First-principles data

formula  symmetry  case  method  remark  result  experiment
K1 Pa2 S3  P63/mmc  -  r²SCAN  -  μ_Pa 0.36 μB  -
Mg4 Se1 Te3 (001)  P-4m2  a half-occupied layer of Mg termination above Se and, on the other side, a half-occupied layer of Mg termination above Te, Mg, Te, Mg and Te  r2SCAN+rVV10  -  mean surface excess energy per unit area 0.71 J/m^2; offset of occupied surface levels above the VB edge 1.03 eV; mean tensile surface stress averaged over in-plane directions -0.9 N/m  -
SrSn3Te4  P4/mmm  -  HSE06+SOC  -  ratio of a-axis electrical conductivity to relaxation time at room temperature without doping 0.0026 ×10¹⁸ per Ω m s; ratio of a-axis electrical conductivity to relaxation time at 600 K without doping 0.17 ×10¹⁸ per Ω m s; ratio of a-axis electrical conductivity to relaxation time at 900 K without doping 1.1 ×10¹⁸ per Ω m s; σcc/τ at zero doping and T = 300 K 0.0020 ×10¹⁸ per Ω m s; σcc/τ at zero doping and T = 600 K 0.096 ×10¹⁸ per Ω m s; σcc/τ at zero doping and T = 900 K 0.48 ×10¹⁸ per Ω m s  -
Sr5P2O2  Pnma  -  r²SCAN  -  formation energy per atom -1.96 eV per atom  -
Al3 Au1 Nb2  R-3m  -  MACE-MPA-0 (machine-learned potential)  -  volume per atom 16.3 A^3/atom  -
Nb3 Pt2 Ti4  -  (10-10) slab, ≈8-Å-thick layer, indices in the ordered crystal's lattice basis  rev-vdW-DF2  -  theoretical electronic band gap 0.00 eV  -
CsLiZrSe3  P21/m  -  r2SCAN+rVV10  -  energy offset between the first and second valence bands 0.00 eV  -
In1 Nb1 O2  R-3m  -  PBEsol+SOC  -  theoretical electronic band gap 0.00 eV  -
ferroelectric LiTaO3  R3c  -  PET-OMAD-S (machine-learned potential)  -  volume per atom 10.5 A^3/atom  volume 10.56 Å³/atom (diffraction)
Cu1 In1 S2 Se1 Zr1  Cmcm  -  r²SCAN  -  EFG tensor eigenvalue Vzz for Se -5.14 ×10²¹ V/m²; asymmetry parameter η of the Se EFG tensor 0.80; EFG tensor eigenvalue Vzz for S 2.92 ×10²¹ V/m²; asymmetry parameter η of the S EFG tensor 0.12; unsigned quadrupole coupling constant (QCC) of S 4.90 MHz; highest nuclear quadrupole resonance frequency of sulfur 2.46 MHz  -
Pb1 Sn1 Te2  R-3m  V_Te center  r2SCAN+rVV10 with HSE06 band edges  further charges may be stable  zero-phonon energy for electron capture at a centre of charge +1 0.35 eV; Franck-Condon shift dFC for capture of an electron by a center of charge +1 0.27 eV; average phonon energy for electron capture in charge state +1 8 meV; Huang–Rhys factor (lower bound) for electron capture in the +1 charge state 32.6; classical ΔEb for nonradiative electron capture at charge +1 0.01 eV  -
Ge1 Mg1 Zr2  P4/mmm  -  SG4  without LO-TO splitting  ω_max(Γ) 320 cm-1  -
3R-AgScO2  -  valence-band holes  r2SCAN+SOC  -  largest ratio of power factor to scattering time at room temperature 35 ×10¹⁰ W/(m K² s); largest ratio of power factor to scattering time at 600 K 74 ×10¹⁰ W/(m K² s); largest ratio of power factor to scattering time at 900 K 94 ×10¹⁰ W/(m K² s)  -
BaAl2Te4  I422  -  r2SCAN+rVV10  -  theoretical smallest direct gap 2.07 eV; theoretical E_gap with SO coupling 1.69 eV  -
H3 O16 P4 W2  P1  -  r2SCAN+U shifted to the HSE06 gap  -  RI at 589 nm (35° from the c axis) 1.71; index of refraction at 36° to the b-axis for a wavelength of 589 nm 1.87; n(589 nm) at 6° from the a axis 2.02  -
Ni8 Rh2 Sn1  C2/m  -  r²SCAN  -  DOS(EF) (with SOC) 1.09 per eV per atom  -
As4 Ba1 Sr2  Fdd2  at 300 kelvin  r2SCAN+rVV10  -  median heat-carrier MFP 27 nm; median speed of heat-carrying phonons 2.0 km/s; median τ of heat-carrying phonons 14 ps  -
Sb2AsS4Cl  C2/m  -  r2SCAN+rVV10  -  Bader volume averaged over Sb sites 22.2 Å^3; Bader volume averaged over As sites 15.8 Å^3; Bader volume averaged over S sites 24.9 Å^3; Bader volume averaged over Cl sites 30.5 Å^3  -
Tl2CeI6  R-3  -  r2SCAN+rVV10  -  E above hull 44 meV atom⁻¹; cohesive energy Ec 3.02 eV per atom; D_calc 5.61 g/cm^3; SOC-corrected formation energy -1.003 eV per atom  -
In5As4Sb  R3m  -  PET-MAD-S 1.6 (machine-learned potential)  -  bulk modulus K 52 GPa  -
CoC4O4·4H2O  C2/c  -  r2SCAN+U+rVV10  -  EFG tensor eigenvalue Vzz for Co 10.5 ×10²¹ V/m²; asymmetry parameter η of the Co EFG tensor 0.60; unsigned quadrupole coupling constant (QCC) of Co 107 MHz; highest nuclear quadrupole resonance frequency of cobalt 22.1 MHz  -
pekovite (SrSi2B2O8)  -  negative charge carriers (e⁻)  r2SCAN+SOC  -  Seebeck coefficient α for a doping density of 1e+18/cm³ at 600 K -500 μV K⁻¹; Seebeck coefficient α for a doping density of 1e+19/cm³ at 600 K -304 μV K⁻¹; Seebeck coefficient α for a doping density of 1e+20/cm³ at 600 K -129 μV K⁻¹  -
LiMo2N3  P63/mmc  -  r²SCAN  -  volume per atom 9.6 A^3/atom  -
Mg1 Pd1 Sn1  P-62m  -  r²SCAN  -  theoretical electronic band gap 0.00 eV  -